Calculated properties

* SrVO3 in P-1, at 300 K: r²SCAN+U lattice contribution to the thermal conductivity parallel to a 3.2 W/mK, b-axis lattice thermal conductivity 2.3 W/mK, lattice thermal conductivity along the c axis 2.2 W/mK
* langasite-type La$_{3}$Ga$_{5}$HfO$_{14}$, T = 300 K: DFT-r2SCAN lattice contribution to the thermal conductivity parallel to a 1.2 W/mK, b-axis lattice thermal conductivity 1.2 W/mK, lattice thermal conductivity along the c axis 1.8 W/mK
* CaCu$_{3}$Ga$_{2}$Sb$_{2}$O$_{12}$ in Pn$\bar{3}$, T = 600 K: DFT-r2SCAN lattice thermal conductivity κ$_{L}$ 4.4 W/mK, κ$_{L}$ (isotopically pure) 4.4 W/mK, phonon thermal conductivity for a grain size of 100 nm 3.5 W/mK, phonon thermal diffusivity 1.2 mm²/s, isochoric volumetric heat capacity 3.70 MJ/(m³ K), specific-heat-weighted anharmonic phonon linewidth in percent of frequency 3.6
* Bi2O3 in P-421c, at 300 K: DFT-r2SCAN lattice contribution to the thermal conductivity parallel to a 1.2 W/mK, b-axis lattice thermal conductivity 1.2 W/mK, lattice thermal conductivity along the c axis 1.3 W/mK
* Cs$_{2}$Zn$_{3}$S$_{4}$ in Ibam, T = 300 K: r²SCAN+rVV10 lattice thermal conductivity κ$_{L}$ 1.9 W/mK, κ$_{L}$ (isotopically pure) 1.9 W/mK, phonon thermal conductivity for a grain size of 100 nm 1.4 W/mK, phonon thermal diffusivity 1.2 mm²/s, isochoric volumetric heat capacity 1.55 MJ/(m³ K), specific-heat-weighted anharmonic phonon linewidth in percent of frequency 2.6
* CsFe(SO$_{4}$)$_{2}$ in P$\bar{3}$, T = 300 K: r²SCAN+U lattice thermal conductivity κ$_{L}$ 1.6 W/mK, κ$_{L}$ (isotopically pure) 1.6 W/mK, isochoric volumetric heat capacity 1.80 MJ/(m³ K)
* Mg$_{2}$C$_{3}$ in C2/m, T = 600 K: DFT-r2SCAN lattice thermal conductivity κ$_{L}$ 6.7 W/mK, κ$_{L}$ (isotopically pure) 6.8 W/mK, phonon thermal conductivity for a grain size of 100 nm 5.5 W/mK, phonon thermal diffusivity 2.0 mm²/s, isochoric volumetric heat capacity 3.30 MJ/(m³ K), specific-heat-weighted anharmonic phonon linewidth in percent of frequency 4.1
* CuMnCrS4 in Imma, at 600 K: DFT-r2SCAN (remark: metallic, and in good metals electrons carry most of the heat; the lattice part leaves out scattering by electrons, so may be too high) lattice contribution to the thermal conductivity parallel to a 6.5 W/mK, b-axis lattice thermal conductivity 6.7 W/mK, lattice thermal conductivity along the c axis 7.1 W/mK
* Cs$_{2}$Pd$_{3}$S$_{4}$ in Fmmm, T = 300 K: r²SCAN+rVV10 lattice contribution to the thermal conductivity parallel to a 4.4 W/mK, b-axis lattice thermal conductivity 4.2 W/mK, lattice thermal conductivity along the c axis 0.68 W/mK
* BaHI in P4/nmm, T = 300 K: r²SCAN+rVV10 lattice thermal conductivity κ$_{L}$ 2.2 W/mK, κ$_{L}$ (isotopically pure) 2.2 W/mK, phonon thermal conductivity for a grain size of 100 nm 1.8 W/mK, phonon thermal diffusivity 1.9 mm²/s, isochoric volumetric heat capacity 1.14 MJ/(m³ K), specific-heat-weighted anharmonic phonon linewidth in percent of frequency 2.8
* NaNd$_{3}$GeS$_{7}$ in P6$_{3}$, T = 600 K: DFT-r2SCAN lattice thermal conductivity κ$_{L}$ 1.2 W/mK, κ$_{L}$ (isotopically pure) 1.2 W/mK, phonon thermal conductivity for a grain size of 100 nm 0.97 W/mK, phonon thermal diffusivity 0.66 mm²/s, isochoric volumetric heat capacity 1.81 MJ/(m³ K), specific-heat-weighted anharmonic phonon linewidth in percent of frequency 3.9
* TaNbO$_{5}$ in Cc, T = 300 K: DFT-r2SCAN lattice thermal conductivity κ$_{L}$ 2.9 W/mK, κ$_{L}$ (isotopically pure) 2.9 W/mK, phonon thermal conductivity for a grain size of 100 nm 2.4 W/mK, phonon thermal diffusivity 1.2 mm²/s, isochoric volumetric heat capacity 2.39 MJ/(m³ K), specific-heat-weighted anharmonic phonon linewidth in percent of frequency 3.6
* AgCr$_{2}$S$_{4}$ in Fd$\bar{3}$m, T = 300 K: DFT-r2SCAN (remark: metallic, and in good metals electrons carry most of the heat; the lattice part leaves out scattering by electrons, so may be too high) lattice thermal conductivity κ$_{L}$ 7.3 W/mK, κ$_{L}$ (isotopically pure) 7.3 W/mK, phonon thermal conductivity for a grain size of 100 nm 4.0 W/mK, phonon thermal diffusivity 3.6 mm²/s, isochoric volumetric heat capacity 2.00 MJ/(m³ K), specific-heat-weighted anharmonic phonon linewidth in percent of frequency 1.0
* Zr$_{2}$Ni$_{2}$AlSb in I$\bar{4}$2d, T = 600 K: DFT-r2SCAN lattice thermal conductivity κ$_{L}$ 5.9 W/mK, κ$_{L}$ (isotopically pure) 6.0 W/mK, phonon thermal conductivity for a grain size of 100 nm 4.3 W/mK, phonon thermal diffusivity 2.7 mm²/s, isochoric volumetric heat capacity 2.23 MJ/(m³ K), specific-heat-weighted anharmonic phonon linewidth in percent of frequency 1.2
* Cu2MgSiTeSe3 in Cm, at 600 K: DFT-r2SCAN lattice thermal conductivity κ$_{L}$ 1.9 W/mK, κ$_{L}$ (isotopically pure) 2.0 W/mK, phonon thermal conductivity for a grain size of 100 nm 1.2 W/mK, phonon thermal diffusivity 1.1 mm²/s, isochoric volumetric heat capacity 1.74 MJ/(m³ K), specific-heat-weighted anharmonic phonon linewidth in percent of frequency 5.6
* BaSrMnO$_{4}$ in I4mm, T = 600 K: r²SCAN+U lattice thermal conductivity κ$_{L}$ 3.3 W/mK, κ$_{L}$ (isotopically pure) 3.3 W/mK, phonon thermal conductivity for a grain size of 100 nm 2.7 W/mK, phonon thermal diffusivity 1.2 mm²/s, isochoric volumetric heat capacity 2.86 MJ/(m³ K), specific-heat-weighted anharmonic phonon linewidth in percent of frequency 5.1
* farringtonite (Mg$_{3}$(PO$_{4}$)$_{2}$), T = 600 K: DFT-r2SCAN lattice contribution to the thermal conductivity parallel to a 4.7 W/mK, b-axis lattice thermal conductivity 3.0 W/mK, lattice thermal conductivity along the c axis 4.3 W/mK
* CsAsOF$_{4}$ in P2$_{1}$/c, T = 300 K: DFT-r2SCAN lattice thermal conductivity κ$_{L}$ 0.53 W/mK, κ$_{L}$ (isotopically pure) 0.53 W/mK, phonon thermal conductivity for a grain size of 100 nm 0.50 W/mK, phonon thermal diffusivity 0.27 mm²/s, isochoric volumetric heat capacity 1.93 MJ/(m³ K), specific-heat-weighted anharmonic phonon linewidth in percent of frequency 6.3
* Ba3Mn2ScO9 in P63/mmc, at 600 K: r²SCAN+U lattice thermal conductivity κ$_{L}$ 2.1 W/mK, κ$_{L}$ (isotopically pure) 2.1 W/mK, phonon thermal conductivity for a grain size of 100 nm 1.7 W/mK, phonon thermal diffusivity 0.70 mm²/s, isochoric volumetric heat capacity 2.95 MJ/(m³ K), specific-heat-weighted anharmonic phonon linewidth in percent of frequency 4.7
* Li4TaNb3O12 in R3, at 300 K: DFT-r2SCAN lattice contribution to the thermal conductivity parallel to a 3.6 W/mK, b-axis lattice thermal conductivity 3.6 W/mK, lattice thermal conductivity along the c axis 3.9 W/mK
* NiFeO3 in R3, at 300 K: r²SCAN+U lattice contribution to the thermal conductivity parallel to a 12 W/mK, b-axis lattice thermal conductivity 12 W/mK, lattice thermal conductivity along the c axis 11 W/mK
* MgGeF$_{6}$ in R$\bar{3}$, T = 600 K: DFT-r2SCAN lattice thermal conductivity κ$_{L}$ 3.7 W/mK, κ$_{L}$ (isotopically pure) 3.8 W/mK, phonon thermal conductivity for a grain size of 100 nm 3.3 W/mK, phonon thermal diffusivity 1.1 mm²/s, isochoric volumetric heat capacity 3.26 MJ/(m³ K), specific-heat-weighted anharmonic phonon linewidth in percent of frequency 4.9
* scheelite-type NdAsO$_{4}$, T = 600 K: DFT-r2SCAN lattice thermal conductivity κ$_{L}$ 4.3 W/mK, κ$_{L}$ (isotopically pure) 4.3 W/mK, phonon thermal conductivity for a grain size of 100 nm 3.4 W/mK, phonon thermal diffusivity 1.5 mm²/s, isochoric volumetric heat capacity 2.97 MJ/(m³ K), specific-heat-weighted anharmonic phonon linewidth in percent of frequency 2.5
* Sb$_{2}$S$_{3}$ in C2/m, T = 300 K: r²SCAN+rVV10 lattice thermal conductivity κ$_{L}$ 2.0 W/mK, κ$_{L}$ (isotopically pure) 2.0 W/mK, phonon thermal conductivity for a grain size of 100 nm 1.6 W/mK, phonon thermal diffusivity 1.3 mm²/s, isochoric volumetric heat capacity 1.51 MJ/(m³ K), specific-heat-weighted anharmonic phonon linewidth in percent of frequency 4.5 [lab value: Sb2S3 (Pnma): thermal conductivity 1.3 W/(m K) (300 K)]
* Ca$_{4}$IrO$_{6}$ in R$\bar{3}$c, T = 300 K: DFT-r2SCAN lattice contribution to the thermal conductivity parallel to a 3.1 W/mK, b-axis lattice thermal conductivity 3.1 W/mK, lattice thermal conductivity along the c axis 5.6 W/mK
* In$_{2}$GaAs$_{3}$ in I$\bar{4}$m2, T = 300 K: r²SCAN+rVV10 lattice contribution to the thermal conductivity parallel to a 18 W/mK, b-axis lattice thermal conductivity 18 W/mK, lattice thermal conductivity along the c axis 13 W/mK
* YFeO$_{4}$ in I4$_{1}$/amd, T = 600 K: r²SCAN+U lattice contribution to the thermal conductivity parallel to a 3.3 W/mK, b-axis lattice thermal conductivity 3.3 W/mK, lattice thermal conductivity along the c axis 5.1 W/mK
* MoBr3 in P63/mcm, at 300 K: r²SCAN+U+rVV10 lattice thermal conductivity κ$_{L}$ 5.1 W/mK, κ$_{L}$ (isotopically pure) 5.4 W/mK, phonon thermal conductivity for a grain size of 100 nm 3.7 W/mK, phonon thermal diffusivity 3.9 mm²/s, isochoric volumetric heat capacity 1.33 MJ/(m³ K), specific-heat-weighted anharmonic phonon linewidth in percent of frequency 1.2
* ZrPO$_{4}$ in Cm, T = 600 K: DFT-r2SCAN lattice thermal conductivity κ$_{L}$ 2.8 W/mK, κ$_{L}$ (isotopically pure) 2.8 W/mK, phonon thermal conductivity for a grain size of 100 nm 2.4 W/mK, phonon thermal diffusivity 1.1 mm²/s, isochoric volumetric heat capacity 2.65 MJ/(m³ K), specific-heat-weighted anharmonic phonon linewidth in percent of frequency 4.4
* Sc2Te3 in C2/m, at 600 K: r²SCAN+rVV10 lattice contribution to the thermal conductivity parallel to a 2.1 W/mK, b-axis lattice thermal conductivity 1.9 W/mK, lattice thermal conductivity along the c axis 1.7 W/mK
* CaIn$_{2}$S$_{4}$ in Cccm, T = 300 K: DFT-r2SCAN lattice thermal conductivity κ$_{L}$ 1.5 W/mK, κ$_{L}$ (isotopically pure) 1.5 W/mK, phonon thermal conductivity for a grain size of 100 nm 1.2 W/mK, phonon thermal diffusivity 0.96 mm²/s, isochoric volumetric heat capacity 1.56 MJ/(m³ K), specific-heat-weighted anharmonic phonon linewidth in percent of frequency 3.6
* Gd$_{3}$NbO$_{7}$ in P$\bar{1}$, T = 300 K: DFT-r2SCAN lattice contribution to the thermal conductivity parallel to a 2.4 W/mK, b-axis lattice thermal conductivity 2.4 W/mK, lattice thermal conductivity along the c axis 2.6 W/mK